Calculated properties

silver aluminum oxide (P6₃/mmc, hexagonal), biaxially strained by +2.4% in the (11-20) plane, cell otherwise fixed by hybrid DFT (HSE06) -> calculated band gap 2.6 eV; vs lab value: unstrained AgAlO2 (Pna21): band gap = 2.83 eV
Ni₆CrO₈ (Immm, orthorhombic) by r2SCAN+U+rVV10 -> E_form -1.3 eV/atom